First-principles data

At the rSCAN level, Nb3CoRu2Si3 (Amm2) (remark: doubtful: it includes the strain energy of another functional's geometry) shows an energy relative to the composition-weighted average of NbRuSi and NbCoSi in their P-62m forms of 4.427 meV atom⁻¹.
At the r²SCAN level, Mg2Ir5AlSi2 (P4/mbm, #127) shows a N(EF) with SOC of 0.30 per eV per atom and an E_coh with spin-orbit coupling of 5.46 eV atom⁻¹.
At the GGA-PBEsol level, CaZn (Pm-3m, #221) shows a density of states N(E) averaged over approximately EF ± 0.2 eV of 0.662 states/eV per atom, a Fermi-surface average of vF of 6.169 10⁵ m/s, a G_VRH of 24.31 GPa, an isotropic Young's modulus in the Voigt–Reuss–Hill (VRH) scheme of 60.04 GPa, a single-crystal elastic constant C11 of 58.54 GPa and a single-crystal elastic constant C12 of 27.40 GPa.
At the r²SCAN level, the (20-1) surface of Sc4SnO (C2/c, #15) shows a surface formation energy of 1.15 J/m².
At the r²SCAN+rVV10 level, Ca5Se4S (Immm, #71) (temp. 300 K) shows a third- to second-order force ratio F3/F2 in percent at classical thermal displacements of 18, a four-phonon percentage of the total scattering rate of heat-carrying phonons of 8 and a percentage of κ_lat carried by phonon coherences of 2.
At the r²SCAN+rVV10 level, Mo2N(101) (I41/amd) on a GaN(11-20) (P63mc) substrate shows a minimum distance across the interface d_min of 1.92 Å and an interfacial dipole of -0.869 eV.
At the r²SCAN level, Pr3Tl (Pm-3m, #221) shows a colour parameter L* of 83, a CIELAB a* of -2, a yellowness (b*) of 11 and a chroma (C*ab) of 12.
At the r²SCAN+rVV10 level, C11H9Cl2NO2 (P-1, #2) shows an occupation n_2p per N atom of 3.2, an occupied N 2p band center relative to the valence band maximum of -3.82 eV, an occupation n_3p per Cl atom of 5.1 and an occupied Cl 3p band center relative to the valence band maximum of -3.15 eV.
According to HSE06@PBE, hexagonal lithium iodate (+2% uniaxial strain parallel to [0001]) has a theoretical minimum direct energy gap of 4.954 eV.
At the r²SCAN+rVV10 level, Sr2ScGaSe5 (Cmc21, #36) shows a convex hull distance ΔE_hull of 8 meV atom⁻¹, a cohesion energy of 4.57 eV atom⁻¹ and a calculated density of 4.94 g/cm^3.
At the PET-OMat-S (machine-learned potential) level, Mn3Ag3O4 (R-3m, #166) (remark: not the ground state) shows a lowest optical-branch frequency at the BZ center (negative for an imaginary mode) of -26.32 1/cm.
According to AM05, Ca3ZnO (Pm-3m, #221) has a B0 of 54 GPa.
At the WC level, the (10-10) surface of ZrNiAuAl (P-3m1, #164) (7.4-Å-thick slab) (remark: doubtful: it includes the strain energy of another functional's geometry) shows a surface formation energy of 2.34 J/m².
At the r²SCAN+rVV10 level, AlAs(110) (F-43m) on a ZnGa2O4(110) (Fd-3m) substrate shows an ideal work of separation of 1.59 J/m², a minimum distance across the interface d_min of 1.80 Å and an interfacial dipole of 0.08 eV.
According to r²SCAN+D3(BJ), C3H9ClSi (P21/m, #11) (sheared by +5.4% between the [001] and [010] axes) has an E_strain of 0.283 meV atom⁻¹ and a shear stress of 0.167 GPa.
At the r²SCAN+U level, TlNiPdF5 (Imma, #74) shows a convex hull distance ΔE_hull of 13 meV atom⁻¹, a calculated density of 6.42 g/cm^3 and a formation energy per atom including spin-orbit coupling of -1.885 eV atom⁻¹.
At the r²SCAN level, Mg6Ni2In (Immm, #71) shows a colour parameter L* of 86, a CIELAB a* of -1, a yellowness (b*) of -2 and a chroma (C*ab) of 2.
At the HLE16 level, Be4CdZn3Se8 (P3m1) shows a theoretical bandgap of 2.51 eV.
When MnTe2 (Pa-3) is measured, the ordered moment is 4.28 μB (for Mn, 4 K, neutron diffraction). At the DFT-LDA level, 1T-manganese ditelluride shows a single-crystal elastic constant C12 of 21.29 GPa, a single-crystal elastic constant C13 of 31.35 GPa, a single-crystal elastic constant C33 of 58.08 GPa, a single-crystal elastic constant C44 of 25.80 GPa, a largest atomic spin magnetic moment of 2.260 μ_B and a MAE (positive for easy axis) of 0.177 meV atom⁻¹.
At the r²SCAN+rVV10 level, Sn3Bi2 (Immm, #71) shows an unscreened Drude plasma energy of 7.13 eV, a lowest bare plasma energy over all polarisations of 5.73 eV, a lowest bulk plasmon energy of 13.98 eV, a plasmonic quality factor −ε1/ε2 at 633 nm of 0.93, a total solar absorptance of an opaque surface of 20 % and a light transmittance τv of a 10 nm layer of 10 %.
According to GGA-PBEsol, La2Ni3Si2 (P21/c, #14) has an rms Fermi velocity of 0.19 ×10⁶ m/s, a logarithmic average phonon frequency ω_log of 13 meV, an α²F(ω)/ω-weighted RMS phonon energy of 18 meV, a product λ⟨ω²⟩ of electron-phonon coupling strength and mean-square phonon energy of 150 meV², a median phonon energy weighted by α²F(ω)/ω of 12 meV and a high-energy cut-off of the phonon spectrum of 50 meV.
At the r²SCAN level, the (111) surface of AuBe5-type ZrNi5 (top layer half a layer of Ni, then 3 Ni) shows an electron work function of 4.73 eV.
According to r²SCAN+rVV10, W3MoSe2S6 (P3m1, #156) has an elastic modulus c11 of 238 GPa, an elastic modulus c12 of 54.7 GPa, an elastic modulus c13 of 10.4 GPa, an elastic modulus c33 of 49.4 GPa, an elastic modulus c44 of 16.0 GPa and an elastic modulus c14 of 0.0 GPa.
At the r²SCAN level, Zn8Ga2Al (C2/m, #12) shows a shear modulus of elasticity of 25.6 GPa, a Young's modulus E of 68.7 GPa, a Poisson ratio of 0.34, a calculated density of 6.72 g/cm^3, a bulk modulus under hydrostatic loading of 65.8 GPa and an AU of 3.5.